orthorhombic In3PSb2 in #25; DFT-r2SCAN; crystallographic density Dx 5.382 g/cm^3; mean nearest-neighbor separation 2.686 angstrom; lattice parameter along the a axis 4.478 angstrom; lattice parameter b 13.48 angstrom; c-axis lattice parameter 6.328 angstrom; avg. NN distance at the In site (4 neighbors) 2.748 angstrom
MgPoO3 in Pnma; r2SCAN shifted to the HSE06 gap; static refractive index n(0) 2.28; high-frequency dielectric constant ε∞ 5.21; n(589 nm) 2.37; long-wavelength refractive-index anisotropy 0.086; birefringence value (Δn) at λ = 589 nm 0.098; Abbe value 21
ilmenite-type ZnTiO3 in #148, (0001) plane strained biaxially by +2.4%, remaining dimensions unchanged; DFT-PBEsol; lowest zone-center optical phonon frequency (negative if imaginary) 115.7 cm-1; direction-averaged optical dielectric constant 5.934; mean long-wavelength refractive index 2.436; refractive index difference ne − no -0.271
tetragonal Pd4Ag5 in #139, Cd_Ag defect (next to 6 Ag and 6 Pd), 1/15 substitution; DFT-r2SCAN (remark: doubtful); DOS within ~0.4 eV of EF 0.403 states/eV per atom
rhombohedral ordered Mg0.25Cd0.75Se0.25Te0.75 in #160; PET-OMAD-S (machine-learned potential); lowest zone-center optical phonon frequency (negative if imaginary) 24.08 cm-1
triclinic KZrCl14 in #1; r2SCAN+rVV10; cell volume per atom 29.5 Å3/atom
hexagonal NpIrSn in #189; DFT-HSE06; theoretical Eg 0.00 eV
rhombohedral La8GeP3Te4 in #166; r2SCAN+rVV10; 5d-projected local density of states at the Fermi level per eV per lanthanum atom 0.65; 4f-projected local density of states at the Fermi level per eV per lanthanum atom 0.084; 4s-projected local density of states at the Fermi level per eV per germanium atom 0.002; 4p-projected local density of states at the Fermi level per eV per germanium atom 0.14; 3p-projected local density of states at the Fermi level per eV per phosphorus atom 0.057; 5s-projected local density of states at the Fermi level per eV per tellurium atom 0.002
triclinic BaRh(SO4)2 in #2; DFT-r2SCAN; occupation n_5p per Ba atom 6.0; occupied Ba 5p band centre relative to the VBM -12.38 eV; occupation n_4d per Rh atom 7.6; occupied Rh 4d band centre relative to the VBM -1.17 eV; occupation n_3p per S atom 1.2; occupied S 3p band centre relative to the VBM -8.05 eV
CaGe2O5 in P-1, at 600 K; DFT-r2SCAN; third-order force as a percentage of the second-order force for classical thermal displacements 20; percentage contribution of four-phonon processes to the scattering of heat-carrying phonons 11; coherences' conductivity κC as a percentage of total lattice thermal conductivity 20
monoclinic MgBeS2 in #8, at 600 kelvin; DFT-r2SCAN; frequency at 50% cumulative lattice thermal conductivity for 100 nm grains 110 cm-1; frequency at 90% cumulative lattice thermal conductivity for 100 nm grains 246 cm-1
Ag2AlSbSe4 in P1; r2SCAN+rVV10; me* 0.66 m₀
film of Te(10-10) on MoSe2(0001); r2SCAN+rVV10; interface separation energy 0.29 J m-2; closest atomic contact across the interface 3.49 angstrom; interface dipole potential step ΔV -0.09 eV
glassy (HfO2)0.608(Nb2O5)0.139(La2O3)0.127(TiO2)0.127; r2SCAN+rVV10 (remark: a learned potential made the glass; this method failed its lab check; its conductivities tend to be low); κAF at 600 K 0.941 W m⁻¹ K⁻¹
K3NbSe4 in Pnma, Br on Se's site, site 8d at 0.17 0.57 0.95, in the growth that favours it most; r2SCAN+rVV10 with HSE06 band edges (remark: further charges may be stable); formation energy ΔEf with the Fermi level at the center of the bandgap 1.16 eV
orthorhombic Si2ON2 in #36, Na_Si defect; DFT-HSE06; zero-phonon line for electron capture in charge state -2 3.56 eV; Franck-Condon shift dFC for capture of an electron by a center of charge -2 1.57 eV; free-to-bound emission peak (radiative electron capture, initial q = -2) 2.00 eV; PL FWHM (300 K, electron capture, initial charge -2) 0.86 eV
monoclinic RbTaS3 in #11; r2SCAN+rVV10; magnitude of the Ta quadrupole coupling constant 839 MHz; highest NQR transition frequency for Ta 163 MHz
Heusler TiCo2Al; PBEsol+DMFT; maximum PM-phase persistent d-shell moment 0.355 Bohr magnetons; largest instantaneous d-shell moment m_inst 1.581 Bohr magnetons
tetragonal LaRhCuAl2 in #129; DFT-r2SCAN; 5d-projected local density of states at the Fermi level per eV per lanthanum atom 0.90; 4f-projected local density of states at the Fermi level per eV per lanthanum atom 0.079; 4d-projected local density of states at the Fermi level per eV per rhodium atom 0.20; 3d-projected local density of states at the Fermi level per eV per copper atom 0.12; 3p-projected local density of states at the Fermi level per eV per aluminum atom 0.49
BeO in Pa-3; DFT-r2SCAN; shear modulus 153 GPa; E 366 GPa [observed: BeO (P63mc): Young's modulus 350 GPa (ceramic, 99.5% BeO); BeO (wurtzite, P63mc): shear modulus 167 GPa]
hexagonal SrNi in #194; DFT-r2SCAN; cell volume per atom 24.9 Å3/atom
PPbF7 in P-1; DFT (LDA); E_f -2.73 eV per atom
hexagonal Cs2W3O9(TeO3) in #173; PBE+D3; lattice parameter along the a axis 7.382 angstrom; c-axis lattice parameter 12.507 angstrom [observed: a = 7.328, c = 12.408 Å (296 K, diffraction)]
Sr2Zn6Ge3 in P-62m; DFT-r2SCAN; occupation n_3d per Zn atom 10; normalized first moment of the occupied Zn 3d projected density of states about EF -7.62 eV; occupation n_4s per Ge atom 1.7; normalized first moment of the occupied Ge 4s projected density of states about EF -8.83 eV; occupation n_4p per Ge atom 4.1; normalized first moment of the occupied Ge 4p projected density of states about EF -2.78 eV
monoclinic KFeHfS3 in #11; DFT-r2SCAN; energy separation to the next valence band of the same spin 0.06 eV
tetragonal Cu4MnS5 in #82; DFT-HSE06; theoretical Eg 0.00 eV
monoclinic ordered La2Sn0.5Si0.5Te in #10; r2SCAN+rVV10; 5p-projected local density of states at the Fermi level per eV per tellurium atom 0.041
rhombohedral ordered Cd0.4Mg0.6S0.4Te0.6 in #160, +2% (0001) biaxial strain; DFT-r2SCAN; theoretical Eg 1.17 eV
amorphous Zn58Ga22W20 oxide; r2SCAN+rVV10 (remark: a learned potential made the glass); average Z*(Ga) 2.94 e; average Z*(O) -1.93 e; average Z*(W) 4.96 e; average Z*(Zn) 2.19 e
monoclinic Ga2O3(001) surface, terminated by O over Ga; DFT-r2SCAN; surface energy 1.35 J m-2
orthorhombic CuYS2 in #62; DFT-r2SCAN; lowest zone-center optical phonon frequency (negative if imaginary) 30.92 cm-1; lattice thermal conductivity at 300 K, averaged over x, y and z 2.344 W m⁻¹ K⁻¹; average lattice thermal conductivity of the isotopically pure crystal at 300 K 2.349 W m⁻¹ K⁻¹
cubic Hf2TaOs(311) surface in #225; DFT-r2SCAN; surface energy 2.05 J m-2